DFT results

V12CrGa3 in Pmmm by DFT-r2SCAN -> E_form -0.2 eV atom⁻¹
AuK12O48Rb6Tm5V12 in C2/m, monoclinic by DFT-r2SCAN -> E_form -2.7 eV atom⁻¹
Ca2Cl8PbV in P2/m, monoclinic by r2SCAN+U+rVV10 -> E_form -2.1 eV atom⁻¹
Br6InLiTh in P-31c, trigonal by r2SCAN+rVV10 -> E_form -1.6 eV atom⁻¹
karrooite (MgO5Ti2) in Cmcm, orthorhombic by SCAN -> E_form -3.3 eV atom⁻¹; vs observed: formation enthalpy = -2509 kJ/mol, or -3.251 eV/atom (298 K, NIST-JANAF thermochemical tables)
Ag2Mo3O16Te3 in C2, monoclinic by DFT-r2SCAN -> E_form -1.5 eV atom⁻¹
β-CeOPZn by DFT-r2SCAN -> E_form -2.0 eV atom⁻¹
AuCoNi8Sn2 in P3m1, trigonal by DFT (LDA) (remark: doubtful: it includes the strain energy of another functional's geometry) -> E_form 0.0 eV atom⁻¹
Al12AuPtSr2 in I4/mmm, tetragonal by DFT-r2SCAN -> E_form -0.5 eV atom⁻¹
Ag3Cl8Rh in C222, orthorhombic by r2SCAN+rVV10 -> E_form -0.7 eV atom⁻¹
CaGaPt2Sr in Imm2, orthorhombic by optB88-vdW (remark: doubtful: it includes the strain energy of another functional's geometry) -> E_form -0.9 eV atom⁻¹
CaMgSe2 in R-3m, rhombohedral by SevenNet-l3i5 (machine-learned potential) -> E_form -1.6 eV atom⁻¹
AlRe2 in I4/mmm, tetragonal by BEEF-vdW -> E_form -0.3 eV atom⁻¹
CNbPV in P-6m2, hexagonal by DFT-r2SCAN -> E_form -0.8 eV atom⁻¹
Al3MnOs2 in Cmmm, orthorhombic by DFT-HSE06 -> E_form -0.5 eV atom⁻¹
Pt2ScSi in Cmcm, orthorhombic by optB86b-vdW -> E_form -1.1 eV atom⁻¹